Simulation summary

With HSE06, we obtain for Sr6YAlB6O18 (space group R-3) a calculated energy band gap of 6.82 eV.
With r2SCAN, we obtain for the (110) surface of chalcopyrite In0.5Ga0.5P (P termination above InGa, from the bulk band edges) an E_vac − E_VBM of 5.44 eV.
Calculations on Al4Sr3 (space group Immm) with r2SCAN yield a DOS at E_F of 0.56 per eV per atom.
With r2SCAN, we obtain for YF3 (space group P-3c1) (at T = 300 K) a median mean free path of heat carriers of 5.3 nm, a median speed of heat-carrying phonons of 2.8 km s⁻¹ and a median τ_ph (heat carriers) of 1.8 ps.
With HSE06, we obtain for Cd2EuP2 (space group P-3m1) a calculated energy band gap of 0.93 eV. In the lab, it shows a band gap of 1.23 eV (4 K, infrared transmission edge).
With r2SCAN, we obtain for MgTeO4 (space group Cmmm) (at T = 600 K) a median mean free path of heat carriers of 22 nm, a median speed of heat-carrying phonons of 4.0 km s⁻¹ and a median τ_ph (heat carriers) of 5.7 ps.
With r2SCAN+rVV10, we obtain for BiSn2Y6Se3 (space group C2/m) an Im ε_inter at ħω = 0.5 eV of 3.4, an Im ε_inter at ħω = 0.75 eV of 8.6, an Im ε_inter at ħω = 1 eV of 11, an Im ε_inter at ħω = 1.25 eV of 10, an Im ε_inter at ħω = 1.5 eV of 10 and an Im ε_inter at ħω = 2 eV of 11.
Calculations on SrBi2O4(100) covered by Ru(10-10) with r2SCAN+rVV10 (remark: this method failed a lab check: work of separation) yield an ideal work of separation (W_sep) of 1.08 J m-2.